Calculated properties

When Hg5In2Te8 (space group I-4m2) is calculated with HSE06, the theoretical bandgap energy is 0.81 eV. In the lab, Hg5In2Te8 (F-43m) shows a band gap of 0.7 eV (298 K).
We ran HSE06 on TlReO4 (space group Pnma) and found that its theoretical bandgap energy is 4.69 eV.
When the (110) surface of zinc-blende SiGe (space group F-43m) (4.0 Å film, hydrogen-capped) is calculated with LDA, the theoretical bandgap energy is 2.18 eV. Experiment gives Si0.5Ge0.5 (alloy, amorphous) an optical gap of 1.43 eV (film, hydrogenated a-Si,Ge:H, about 50 at.% Ge, magnetron sputtered, Tauc plot).
We ran PBE on Sb2O3 (space group Pnma) and found that its theoretical bandgap energy is 0.69 eV. Experimentally, Sb2O3 (phase not stated) has a band gap of 4.2 eV.
When tetragonal Pb2CdCl6 (space group I4/mmm) is calculated with PBE, the theoretical bandgap energy is 2.04 eV.
When tetragonal TaSb2 (space group I4/mcm) is calculated with PW91, the theoretical bandgap energy is 0.00 eV. In experiments on TaSb2 (C2/m), the band gap is 0 eV (a metal, no gap).
We ran HSE06 on monoclinic Bi2InS4Cl (space group C2/m) and found that its theoretical bandgap energy is 2.30 eV.
We ran B3PW91 on sphalerite ZnSe (at 0.5 GPa) and found that its theoretical bandgap energy is 2.59 eV. In the lab, ZnSe (F-43m) at ambient pressure shows a band gap of 2.7 eV (bulk).
We ran PBE+D3(BJ) on a sheet of 3R-WS2 (space group R3m) (4 layers) and found that its theoretical bandgap energy is 1.02 eV. Measurements on WS2 (R3m) find an optical gap of 1.95 eV (film, 1 layer, 295 K, micro-photoluminescence peak).
We ran HSE06 on a 2D sheet of rhombohedral Ga3P3H2 (space group R3m) (1L) and found that its theoretical bandgap energy is 2.21 eV.
When rhombohedral Ge9Si (space group R3m) (+2% strain along [11-20], no Poisson relaxation) is calculated with PW91 (remark: doubtful: the gap is so narrow that the bands may be crossed or inverted), the theoretical bandgap energy is 0.13 eV.
When tetragonal Cs2SrCl4 (space group I4/mmm) is calculated with HSEsol, the theoretical bandgap energy is 6.17 eV.
We ran HSE06 on LiLaSiS4 (space group Ama2) and found that its theoretical bandgap energy is 3.55 eV. Measurements on it find a band gap of 3.71 eV.
We ran PW91 on alpha-GeTe (space group R3m) (+2% (0001) biaxial strain) and found that its theoretical bandgap energy is 0.68 eV. In the lab, unstrained GeTe (R3m) shows an optical gap of 0.5 eV.
When BaSr2PbSe4 (space group Pmmm) is calculated with HSE06, the theoretical bandgap energy is 2.47 eV.
We ran DD-r²SCANH with spin-orbit coupling on monoclinic HgAu2S2 (space group C2/m) and found that its theoretical bandgap energy is 2.21 eV.
We ran HSE06 on rhombohedral BaPd3As2Te2 (space group R-3m) and found that its theoretical bandgap energy is 0.18 eV.
We ran HSE06 on orthorhombic TlCu2NbS4 (space group Pbcm) and found that its theoretical bandgap energy is 2.37 eV.
We ran optB88-vdW on trigonal NbW3S7Se (space group P3m1) (under uniaxial strain of +0.8% in the [11-20] direction) and found that its theoretical bandgap energy is 0.00 eV.
When orthorhombic LiBa2AuSb2 (space group Pmmn) is calculated with HSE06, the theoretical bandgap energy is 0.70 eV.
We ran r2SCAN on monoclinic NaAgZr2F11 (space group C2/m) and found that its theoretical bandgap energy is 1.11 eV.
We ran PBE on tetragonal BaCrO4 (space group I4_1/a) and found that its theoretical bandgap energy is 2.59 eV. Experimentally, BaCrO4 (Pnma) has a band gap of 2.63 eV.
We ran r2SCAN on Li2RuSbO6 (space group R-3) and found that its theoretical bandgap energy is 1.29 eV.
When tetragonal Sr3Be2P2F4 (space group I4/mmm) is calculated with HSE06, the theoretical bandgap energy is 2.12 eV.
When orthorhombic LiSn2 (space group Pbam) (spin polarization neglected) is calculated with r2SCAN, the theoretical bandgap energy is 0.00 eV.
We ran GW (G₀W₀@PBE) on Rb2Te (space group Fm-3m) (on the lattice of K2Te) and found that its theoretical bandgap energy is 3.62 eV. Measurements on unstrained Rb2Te (phase not stated) find a band gap of 3.3 eV.
We ran HSE06 on Zr3Pd3Bi4 (space group I-43d) and found that its theoretical bandgap energy is 0.77 eV.
We ran r2SCAN on Cr3Si-type Zr3Pb and found that its theoretical bandgap energy is 0.00 eV. Experimentally, it has a band gap of 0 eV (A15, a metal, no gap).
When monoclinic KTlHfCl6 (space group Pc) is calculated with HSEsol, the theoretical bandgap energy is 4.74 eV.
When trigonal AuPdSn2 (space group P-3m1) is calculated with r²SCAN+SOC, the theoretical bandgap energy is 0.00 eV.
When Fe2SiS4 (space group Fd-3m) is calculated with PBE, the theoretical bandgap energy is 0.00 eV. Experiment gives Fe2SiS4 (Pnma) a band gap of 1.54 eV (direct).
When orthorhombic RbAlS2 (space group Fddd) is calculated with r²SCAN+rVV10, the theoretical bandgap energy is 3.86 eV.